DFT results

compound, symmetry, theory, result, experimental value
NiIr2Cu, P4mm, DFT-r2SCAN, shear modulus μ 127 GPa; Young's modulus 325 GPa; Poisson's ratio (μ) 0.28; ρ_calc 16.6 g/cm3; hydrostatic bulk modulus 239 GPa; A^U 1.1, -
RhSb, Pnma, DFT-r2SCAN, shear modulus μ 64 GPa; Young's modulus 167 GPa, -
FeSb2O(CO2)F11, No. 1, r2SCAN+U+rVV10, shear modulus μ 9 GPa; Young's modulus 22 GPa, -
KLiS, No. 194, DFT-r2SCAN, shear modulus μ 21.8 GPa; Young's modulus 52.6 GPa; Poisson's ratio (μ) 0.20; ρ_calc 1.90 g/cm3; hydrostatic bulk modulus 28.8 GPa; A^U 0.23, -
Ti8CN2, C2/m, DFT-r2SCAN, shear modulus μ 96 GPa; Young's modulus 241 GPa, -
Sr2Pt3AuZn4, P-4m2, DFT-r2SCAN, shear modulus μ 16.7 GPa; Young's modulus 47.3 GPa; Poisson's ratio (μ) 0.41; ρ_calc 10.2 g/cm3; hydrostatic bulk modulus 88.7 GPa; A^U 3.5, -
Bi2GeO5, Cmc21, DFT-r2SCAN, shear modulus μ 44.8 GPa; Young's modulus 110 GPa; Poisson's ratio (μ) 0.23; ρ_calc 8.09 g/cm3; hydrostatic bulk modulus 66.0 GPa; A^U 0.28, -
GdBiO3, No. 11, DFT-r2SCAN, shear modulus μ 42 GPa; Young's modulus 111 GPa, -
Ca3Y5S8, No. 166, DFT-r2SCAN, shear modulus μ 54.5 GPa; Young's modulus 134 GPa; Poisson's ratio (μ) 0.23; ρ_calc 3.94 g/cm3; hydrostatic bulk modulus 83.9 GPa; A^U 0.91, -
Y3Ni2C4I, No. 38, DFT-r2SCAN, shear modulus μ 52 GPa; Young's modulus 131 GPa, -
lanthanum zirconium oxide pyrochlore, -, DFT-r2SCAN, shear modulus μ 89.3 GPa; Young's modulus 228 GPa; Poisson's ratio (μ) 0.28; ρ_calc 6.01 g/cm3; hydrostatic bulk modulus 170 GPa; A^U 0.01, "shear modulus 94.2 GPa (pyrochlore, ceramic, 298 K, fully dense value, ultrasonic pulse-echo), Young's modulus 204.6 GPa (polycrystal, 98.75% dense, ultrasonic reflection), Poisson's ratio 0.28, density 5940 kg/m³, bulk modulus 171 GPa (pyrochlore, 298 K, value for fully dense material, ultrasonic pulse-echo)"
Ba2DyBiO6, No. 225, DFT-r2SCAN, shear modulus μ 77.1 GPa; Young's modulus 193 GPa; Poisson's ratio (μ) 0.25; ρ_calc 7.74 g/cm3; hydrostatic bulk modulus 131 GPa; A^U 0.21, -